DFT results

[PBEsol] HfZr2TiO8 in Pm, neutral Zr vacancy (site 1 of 2), 24-atom cell: calculated widest gap near the Fermi level = 2.667 eV, calculated gap between filled and empty levels = 2.667 eV
[SevenNet-l3i5 (machine-learned potential)] calcium carbide-I: volume = 16.2 Å³ per atom [expt.: CaC2 (P-1): volume 16.32 Å³/atom (diffraction)]